ZnCo2F6 (P-31m)
functional: r2SCAN+U shifted to the HSE06 gap
refractive index at long wavelengths: 1.55
electronic permittivity: 2.42
refractive index at 589 nm: 1.57
birefringence at long wavelengths: 0.036
birefringence at 589 nm: 0.038
Abbe number: 64

C4H6NiS6 (P21/c)
functional: r2SCAN+rVV10 shifted to the HSE06 gap
refractive index at long wavelengths: 2.18
electronic permittivity: 4.76
refractive index at 589 nm: 2.61
birefringence at long wavelengths: 0.545
birefringence at 589 nm: 1.155
onset of direct absorption at 1 per μm: 2.01 eV

Rb2BaAs2O6 (C2/m)
functional: r2SCAN shifted to the HSE06 gap
refractive index at long wavelengths: 1.71
electronic permittivity: 2.94
refractive index at 589 nm: 1.74
birefringence at long wavelengths: 0.039
birefringence at 589 nm: 0.054
Abbe number: 36

C10H20I2Si2 (P-1)
functional: r2SCAN+rVV10 shifted to the HSE06 gap
refractive index at long wavelengths: 1.78
electronic permittivity: 3.18
refractive index at 589 nm: 1.85
birefringence at long wavelengths: 0.098
birefringence at 589 nm: 0.139
Abbe number: 14

K2Al2As2O7 (P-3m1)
functional: r2SCAN shifted to the HSE06 gap
refractive index at long wavelengths: 1.66
electronic permittivity: 2.77
refractive index at 589 nm: 1.69
birefringence at long wavelengths: 0.052
birefringence at 589 nm: 0.058
Abbe number: 39

Li4MgTeO6 (C2)
functional: r2SCAN shifted to the HSE06 gap
refractive index at long wavelengths: 1.75
electronic permittivity: 3.06
refractive index at 589 nm: 1.77
birefringence at long wavelengths: 0.011
birefringence at 589 nm: 0.011
Abbe number: 53

C21H14BrFO2S (P-1)
functional: r2SCAN+rVV10 shifted to the HSE06 gap
refractive index at long wavelengths: 1.90
electronic permittivity: 3.61
refractive index at 589 nm: 1.99
birefringence at long wavelengths: 0.450
birefringence at 589 nm: 0.577
Abbe number: 11

RbKRuO4 (P21/m)
functional: r2SCAN shifted to the HSE06 gap
refractive index at long wavelengths: 1.79
electronic permittivity: 3.21
refractive index at 589 nm: 1.86
birefringence at long wavelengths: 0.047
birefringence at 589 nm: 0.047
onset of direct absorption at 1 per μm: 2.74 eV

SrBi6O4(PO4)4 (P-1)
functional: r2SCAN shifted to the HSE06 gap + SOC
refractive index at long wavelengths: 2.05
electronic permittivity: 4.21
refractive index at 589 nm: 2.11
birefringence at long wavelengths: 0.056
birefringence at 589 nm: 0.064
Abbe number: 25

Zr3Pt4Sb4 (I-42m)
functional: r2SCAN shifted to the HSE06 gap
refractive index at long wavelengths: 3.86
electronic permittivity: 14.9
refractive index at 589 nm: 5.36
birefringence at long wavelengths: 0.051
birefringence at 589 nm: 0.111
onset of direct absorption at 1 per μm: 1.99 eV

Zr(BH4)4 (P-43m)
functional: r2SCAN+rVV10 shifted to the HSE06 gap
refractive index at long wavelengths: 1.70
electronic permittivity: 2.90
refractive index at 589 nm: 1.73
Abbe number: 34
onset of direct absorption at 1 per μm: 6.64 eV
computed onset above band gap: 0.38 eV

SnS (Cmcm)
functional: r2SCAN+rVV10 shifted to the HSE06 gap
refractive index at long wavelengths: 2.76
electronic permittivity: 7.64
refractive index at 589 nm: 3.17
birefringence at long wavelengths: 0.567
birefringence at 589 nm: 0.832
onset of direct absorption at 1 per μm: 2.13 eV
lab value: SnS (Pnma): electronic permittivity = 14 (single crystal, along c, 300 K, oscillator fit to polarised far-infrared reflectivity); SnS (orthorhombic): refractive index = 3.6 (single crystal, infrared, extrapolated to zero wavelength, excluding lattice and free-carrier parts, infrared reflection)

KLuPo2 (P63/mmc)
functional: r2SCAN shifted to the HSE06 gap + SOC
refractive index at long wavelengths: 2.86
electronic permittivity: 8.16
refractive index at 589 nm: 3.68
birefringence at long wavelengths: 0.264
birefringence at 589 nm: 0.558
onset of direct absorption at 1 per μm: 1.52 eV

Rb2USi4O12 (P-1)
functional: r2SCAN shifted to the HSE06 gap
refractive index at long wavelengths: 1.59
electronic permittivity: 2.54
refractive index at 589 nm: 1.61
birefringence at long wavelengths: 0.058
birefringence at 589 nm: 0.057
Abbe number: 57

Bi12SiO20 (I23)
functional: r2SCAN shifted to the HSE06 gap
refractive index at long wavelengths: 2.31
electronic permittivity: 5.36
refractive index at 589 nm: 2.41
Abbe number: 19
onset of direct absorption at 1 per μm: 3.94 eV
computed onset above band gap: 0.33 eV
lab value: refractive index = 2.54, electronic permittivity = 5.7 (long-wavelength limit of the refractive index squared)

SmMnTeO6 (Cc)
functional: r2SCAN+U shifted to the HSE06 gap
refractive index at long wavelengths: 1.94
electronic permittivity: 3.78
refractive index at 589 nm: 1.99
birefringence at long wavelengths: 0.115
birefringence at 589 nm: 0.135
Abbe number: 22

FrRu(SO4)2 (C2/m)
functional: r2SCAN shifted to the HSE06 gap
refractive index at long wavelengths: 1.75
electronic permittivity: 3.06
refractive index at 589 nm: 1.79
birefringence at long wavelengths: 0.113
birefringence at 589 nm: 0.161
onset of direct absorption at 1 per μm: 2.81 eV